## (NH4)2SO4 (ferroelectric orthorhombic, Pna21, 60 atoms per cell, Pna2_1 setting, diffraction)
Experimental results
cell volume: 494.9 Å³